{"formula": "PuOF (PbFCl type, P4/nmm, 6 atoms per cell)", "source": "measured", "conventional cell volume": "93.82 Å³, or 15.64 Å³ per atom"}
{"formula": "CoO2 (P-3m1, Z = 1, powder, in situ X-ray diffraction)", "source": "measured", "conventional cell volume": "29.59 Å³, or 9.86 Å³ per atom"}
{"formula": "Sc4Rh7Ge6 (U4Re7Si6 type, Im-3m, Z = 2)", "source": "measured", "conventional cell volume": "536.5 Å³, or 15.78 Å³ per atom"}
{"formula": "SrFeO2 (P4/mmm, Z = 1, diffraction)", "source": "measured", "conventional cell volume": "55.35 Å³, or 13.84 Å³ per atom"}
{"formula": "KH3C4O4 (Pbcm, Z = 4, 15 K, diffraction)", "source": "measured", "conventional cell volume": "552.9 Å³, or 11.52 Å³ per atom"}
{"formula": "Lu2Fe17 (hexagonal, P63/mmc, Z = 2, single crystal)", "source": "measured", "conventional cell volume": "506.2 Å³, or 13.32 Å³ per atom"}
{"formula": "Ag2MgGaF7 (Imma, Z = 4, powder)", "source": "measured", "conventional cell volume": "567.9 Å³, or 12.91 Å³ per atom"}
{"formula": "TiAl2 (Cmmm, Z = 4, diffraction)", "source": "measured", "conventional cell volume": "193 Å³, or 16.09 Å³ per atom"}
{"formula": "Cu6O8InCl (Fm-3m, Z = 4, powder)", "source": "measured", "conventional cell volume": "770.1 Å³, or 12.03 Å³ per atom"}
{"formula": "C11H7N5 (Cc, Z = 4, 180 K, diffraction)", "source": "measured", "conventional cell volume": "967.4 Å³, or 10.52 Å³ per atom"}
{"formula": "MnTl2SnTe4 (I-42m, 16 atoms per cell, 175 K, diffraction)", "source": "measured", "conventional cell volume": "507.6 Å³, or 31.72 Å³ per atom"}
{"formula": "LiNbO3 (R3c, Z = 6, stoichiometric, hexagonal axes)", "source": "measured", "conventional cell volume": "317.9 Å³, or 10.60 Å³ per atom"}